{"compound": "AlGaMn", "space_group": "P4_2/mmc", "method": "r²SCAN", "hull distance [meV atom⁻¹]": 61, "crystal binding energy relative to isolated atoms [eV per atom]": 3.39, "N(E_F) [per eV per atom]": 0.53, "band-structure Sommerfeld coefficient γ_band [mJ/(mol K²)]": 3.75, "mass density [g/cm³]": 5.15}
{"compound": "Ba3Ag4Al4", "space_group": "I-43m", "method": "r²SCAN", "hull distance [meV atom⁻¹]": 60, "crystal binding energy relative to isolated atoms [eV per atom]": 3.15, "N(E_F) [per eV per atom]": 0.99, "band-structure Sommerfeld coefficient γ_band [mJ/(mol K²)]": 25.6, "mass density [g/cm³]": 5.49}
{"compound": "GaInAsSb", "space_group": "Pmm2", "method": "r²SCAN", "lowest zone-center optical phonon frequency (negative if imaginary) [1/cm]": 55.91, "average linear thermal expansion coefficient at 300 K [×10⁻⁶ K⁻¹]": 6.399, "mean Gruneisen parameter ⟨γ⟩ (300 K)": 0.760, "constant-pressure heat capacity (Cp) at 300 K [J/(mol K)]": 95.60, "S_298.15 [J/(mol K)]": 153.72}
{"compound": "Ac4Ir2Se", "space_group": "R-3m", "method": "r²SCAN+rVV10", "hull distance [meV atom⁻¹]": 0.0, "crystal binding energy relative to isolated atoms [eV per atom]": 5.86, "N(E_F) [per eV per atom]": 0.18, "band-structure Sommerfeld coefficient γ_band [mJ/(mol K²)]": 3.01, "mass density [g/cm³]": 9.74, "energy of formation including the spin-orbit interaction [eV per atom]": -1.075}
{"compound": "Be2Ni3Zn", "space_group": "P4/mmm", "method": "r²SCAN, harmonic, at constant volume", "C_V(298 K) from r2SCAN harmonic phonons [J/(mol K)]": 123.6}
{"compound": "GaPd3", "space_group": "Cmcm", "method": "r²SCAN", "hull distance [meV atom⁻¹]": 20, "crystal binding energy relative to isolated atoms [eV per atom]": 4.27, "N(E_F) [per eV per atom]": 0.41, "band-structure Sommerfeld coefficient γ_band [mJ/(mol K²)]": 3.88, "mass density [g/cm³]": 10.95}
{"compound": "Co12Mo2TaW", "space_group": "P-6m2", "method": "PBEsol+DMFT", "coefficient of the T-linear term in the electronic heat capacity [mJ/(mol K²)]": 80.62}
{"compound": "Co6Sn2B", "space_group": "Fm-3m", "method": "r²SCAN, quasi-harmonic to first order, at constant pressure, with the electrons' part, if any", "r2SCAN isobaric heat capacity at 300 K [J/(mol K)]": 212.4}
{"compound": "CuFeMnTe4", "space_group": "P4_122", "method": "r²SCAN", "hull distance [meV atom⁻¹]": 54, "crystal binding energy relative to isolated atoms [eV per atom]": 3.19, "N(E_F) [per eV per atom]": 0.45, "band-structure Sommerfeld coefficient γ_band [mJ/(mol K²)]": 7.35, "mass density [g/cm³]": 6.51, "energy of formation including the spin-orbit interaction [eV per atom]": -0.208}
{"compound": "Al4Au3La2Ni", "space_group": "P-4m2", "method": "r²SCAN", "hull distance [meV atom⁻¹]": 50, "crystal binding energy relative to isolated atoms [eV per atom]": 4.46, "N(E_F) [per eV per atom]": 0.57, "band-structure Sommerfeld coefficient γ_band [mJ/(mol K²)]": 13.5, "mass density [g/cm³]": 8.56, "energy of formation including the spin-orbit interaction [eV per atom]": -0.776}
{"compound": "rhombohedral LaN3W", "method": "harmonic phonons in HSE06 (as a correction to r²SCAN's)", "lattice vibrational entropy at 298 K from HSE06 harmonic phonons [J/(mol K)]": 108.5, "C_V (298 K, harmonic, HSE06) [J/(mol K)]": 94.5, "high-to-low edge ratio of the lowest-lying vibrational band gap with the HSE06 hybrid functional (1 for a gapless spectrum)": 1.18, "ω_max(Γ) (HSE06, no LO-TO splitting) [1/cm]": 1014, "HSE06 most negative phonon frequency (0 if no imaginary modes) [1/cm]": 0, "lowest ω_opt(Γ) from HSE06 (< 0 if imaginary) [1/cm]": 89}
{"compound": "NiWO4", "space_group": "C2/m", "method": "r²SCAN+U", "lattice vibrational entropy at 50 K [J/(mol K)]": 6.6, "lattice vibrational entropy at 100 K [J/(mol K)]": 27.0, "lattice vibrational entropy at 200 K [J/(mol K)]": 74.4, "lattice vibrational entropy at 298 K [J/(mol K)]": 114.0, "lattice vibrational entropy at 600 K [J/(mol K)]": 201.6, "lattice vibrational entropy at 1000 K [J/(mol K)]": 273.0, "measured": "NiWO4 (P2/c): standard entropy 119.3 J/(mol K) (298.15 K, adiabatic calorimetry)"}
{"compound": "C2N2S2Sr", "space_group": "C2/c", "method": "r²SCAN", "molar heat capacity at constant volume at 50 K [J/(mol K)]": 42.7, "molar heat capacity at constant volume at 100 K [J/(mol K)]": 80.5, "molar heat capacity at constant volume at 200 K [J/(mol K)]": 113.4, "molar heat capacity at constant volume at 298 K [J/(mol K)]": 130.2, "molar heat capacity at constant volume at 600 K [J/(mol K)]": 151.9, "molar heat capacity at constant volume at 1000 K [J/(mol K)]": 162.4}
{"compound": "F5SbSn", "space_group": "Cc", "method": "r²SCAN", "lattice vibrational entropy at 50 K [J/(mol K)]": 37.1, "lattice vibrational entropy at 100 K [J/(mol K)]": 87.5, "lattice vibrational entropy at 200 K [J/(mol K)]": 170.1, "lattice vibrational entropy at 298 K [J/(mol K)]": 229.6, "lattice vibrational entropy at 600 K [J/(mol K)]": 343.7, "lattice vibrational entropy at 1000 K [J/(mol K)]": 431.2}
{"compound": "BiGaPt2Zr2", "space_group": "I-42d", "method": "r²SCAN", "molar heat capacity at constant volume at 50 K [J/(mol K)]": 51.0, "molar heat capacity at constant volume at 100 K [J/(mol K)]": 105.0, "molar heat capacity at constant volume at 200 K [J/(mol K)]": 135.6, "molar heat capacity at constant volume at 298 K [J/(mol K)]": 143.4, "molar heat capacity at constant volume at 600 K [J/(mol K)]": 148.2, "molar heat capacity at constant volume at 1000 K [J/(mol K)]": 148.8}
{"compound": "Ag2CdTe4V", "space_group": "I-42m", "method": "PBEsol+DMFT", "coefficient of the T-linear term in the electronic heat capacity [mJ/(mol K²)]": 31.520}